Simulation summary

We ran r²SCAN+rVV10 on Ti4Nb2Ni9 (Cm) and found that its D(E) averaged from about 0.4 eV below to about 0.4 eV above EF is 0.854 states/eV per atom and its E_mix (ref. Ti2Ni3 and Nb2Ni3, both C2/m) is 3.838 meV/atom.
When FeAgAl2 (P4/mmm, tetragonal) is calculated with r2SCAN, the B0 is 120 GPa.
We ran HSE06 on MnNi2Ga (P4/mmm) (remark: doubtful: it relaxed to a cell whose proportions differ from the given one's by over 8%) and found that its E_form is -0.43 eV per atom. When MnNi2Ga (Fm-3m) is measured, the formation enthalpy is -119 kJ/mol (by high-temperature direct reaction calorimetry).
We ran r2SCAN on SrCuZn (P-6m2, hexagonal) and found that its R at λ = 450 nm is 66 %, its R at λ = 550 nm is 66 %, its R at λ = 633 nm is 64 % and its R at λ = 650 nm is 64 %.
When Fe5Ga (Cmmm) is calculated with PBEsol (remark: without LO-TO splitting), the highest Γ-point phonon frequency is 318 cm^-1.
When Sc3PtN (Pm-3m, cubic) is calculated with r2SCAN, the plasma energy ħω_p is 3.57 eV, the RMS Fermi velocity is 3.79 ×10⁵ m/s, the product of resistivity and mean free path is 16.0 ×10⁻¹⁶ Ω m² and the degree of transport spin polarisation is -3 %.
When Na5AlS4 (P21/m, monoclinic) is calculated with r2SCAN, the Eg (r2SCAN, no SOC) is 3.38 eV.
We ran PET-OMAD-S (machine-learned potential) on La2S2Se (Immm, orthorhombic) and found that its lowest optical-branch frequency at the BZ center (negative for an imaginary mode) is 48.63 cm^-1.
When C7H12N12O4S (P-1, triclinic) is calculated with r²SCAN+rVV10, the electron effective mass m* is 10.00 m0.
We ran HSE06 on Ruddlesden–Popper Sr3Ti2O7 (I4/mmm, tetragonal) and found that its theoretical lowest direct bandgap is 3.73 eV and its theoretical Eg^SOC is 3.43 eV. In experiments on it, the band gap is 3.2 eV (layered perovskite).
When Ni4Zn (I4/m, tetragonal) is calculated with r2SCAN, the resistivity × MFP, worst axis is 9.88 ×10⁻¹⁶ Ω m² and the degree of transport spin polarisation is 74 %.
We ran r2SCAN on Ti4NbN4 (I4/m, tetragonal) and found that its B0 is 264 GPa.